DFT results

Compound	Space group	Theory	S_vib at 50 K [J/(mol K)]	S_vib at 100 K [J/(mol K)]	S_vib at 200 K [J/(mol K)]	S_vib at 298 K [J/(mol K)]	S_vib at 600 K [J/(mol K)]	S_vib at 1000 K [J/(mol K)]	experiment
Zr2V3Ru	P63/mmc, #194	r²SCAN	9.6	47.4	123.0	176.4	277.2	352.8	-
RbLa2NbO6	C2/m, #12	r²SCAN	21	71	166	242	397	520	-
Cu2ZnSnS4	P-42m	r²SCAN	30.4	87.2	184.0	253.6	386.4	486.4	-
Ca6Te5	C2/m, #12	r2SCAN+rVV10	64	178	341	444	634	772	-
M'-ErTaO4	-	r²SCAN	8.4	31.2	79.2	120.0	209.4	282.0	-
La5B4N9	Pbcm, #57	r²SCAN	27	99	230	338	580	788	-
vivianite (Fe3(PO4)2·8H2O)	-	r2SCAN+U+rVV10	22	104	292	462	862	1221	-
LaAuSn	P63mc, #186	r²SCAN	30.0	67.2	114.3	143.1	194.7	232.8	-
α′-AlH3	-	r²SCAN	0.8	5.2	16.8	29.6	66.4	105.2	AlH3 (R-3c): standard entropy = 30 J/(mol K) (298.15 K, evaluated compilation)
MnH2C6O4S	C2/c, #15	r2SCAN+rVV10	18	56	127	189	343	487	-
CdAlBiTe	R3m, #160	r2SCAN+rVV10	36.8	77.6	134.4	171.2	239.2	289.6	-
Cu7Ge	Fm-3m	r²SCAN	21.6	85.6	195.2	268.8	404.8	505.6	-
NiIr7	Fm-3m, #225	r²SCAN	22.4	91.2	204.8	279.2	415.2	516.0	-
NaGe3P3	Pmc21	r²SCAN	21.0	64.4	144.2	203.7	318.5	406.0	-
Tb3ONSe2	C2/m, #12	r²SCAN	23.8	74.9	156.8	215.6	329.0	416.5	-
CaCoTeO6	C2, #5	r2SCAN+U	7.2	31.5	91.8	148.5	278.1	386.1	-
beta-MoGe2	-	r²SCAN	3.9	22.5	60.3	87.3	137.4	175.2	-
TaPd2	Immm, #71	r²SCAN	11.1	39.0	82.2	110.1	161.4	199.2	-
Mg7NiSi4O16	P-1, #2	r2SCAN+U	8	56	218	381	767	1098	-
CsIn3	I-4m2, #119	r²SCAN	53.2	106.8	171.2	210.0	279.2	330.0	-
CdO	I4/mcm	r²SCAN	6.6	19.0	40.6	57.0	89.4	114.2	CdO (Fm-3m): standard entropy = 54.8 J/(mol K) (298.15 K, evaluated compilation)
RuIrF6	P312, #149	r²SCAN	12.0	44.8	113.6	172.0	295.2	393.6	-
Cs2PtC2	P-3m1, #164	r²SCAN	50.5	97.0	156.5	196.5	273.0	333.0	-
AgZnGaS3	Cm	r²SCAN	30.0	73.2	144.6	196.8	295.8	371.4	-